DFT results

3C-SiC in F-43m, +4.5% biaxial strain in the (110) plane
functional: GGA-PBEsol
computed energy band gap: 0.9 eV
measured: unstrained SiC (β, sphalerite, F-43m): band gap = 2.3 eV (298 K)

GaN4NaSi2 in Pc
functional: HSE
computed energy band gap: 4.2 eV

InGaZnO4 in R3m, (11-20) surface, 6.7 Å film
functional: PBE0+D4
computed energy band gap: 3.7 eV
measured: bulk InGaZnO4 (R-3m): band gap = 3.5 eV (single crystal)

SrZn2N2 in P-3m1
functional: HSE06 with spin-orbit coupling
computed energy band gap: 1.6 eV
measured: band gap = 1.6 eV (powder)

ScGa2AlO6 (scandium gallium aluminum oxide) in R3
functional: HSE03
computed energy band gap: 5.3 eV

AlBaHSi in P3m1, -0.8% uniaxial strain along [0001]
functional: GGA-PBEsol
computed energy band gap: 0.6 eV

aluminium tantalate in Cmc21
functional: GGA-PBEsol
computed energy band gap: 3.2 eV

Li3O5SbZn in Cm
functional: r²SCAN
computed energy band gap: 2.9 eV

α-strontium orthophosphate
functional: r²SCAN+rVV10
computed energy band gap: 6.5 eV

perovskite potassium trifluorozincate, at 3 GPa
functional: GGA-PBEsol
computed energy band gap: 3.7 eV

Ca2PbI6 (calcium lead iodide) in P-31m
functional: r²SCAN+rVV10
computed energy band gap: 3.7 eV

CaGaN3Si in Cm
functional: HSE
computed energy band gap: 4.8 eV

rock salt barium sulphide, -1.5% biaxial strain in the (111) plane
functional: GGA-PBE
computed energy band gap: 2.2 eV
measured: unstrained BaS (rock salt, Fm-3m): band gap = 3.78 eV (indirect)

BaBe2HfLa2O8 in P-3
functional: HSE
computed energy band gap: 5.8 eV

SeTe2Tl2 in Pnma
functional: evGW0
computed energy band gap: 1.2 eV

CrTi2HfN4 in Pmmm
functional: rSCAN
computed energy band gap: 0.0 eV